Calculated properties

Experiment gives CdAg (Pm-3m) a volume of 18.46 Å³/atom (diffraction). Calculations on B2 CdAg with r²SCAN yield an atomic volume of 18.7 Å3/atom.
Calculations on TaHfC2 (P4/mmm) with GGA-PBEsol yield an elastic constant C13 of 113.9 GPa, an elastic constant C33 of 692.3 GPa, an elastic constant C44 of 192.2 GPa, a Poisson's ratio (Voigt–Reuss–Hill average) of 0.203, a polycrystalline P-wave velocity of 6.574 km s⁻¹ and an aggregate shear-wave velocity VS of 4.013 km s⁻¹.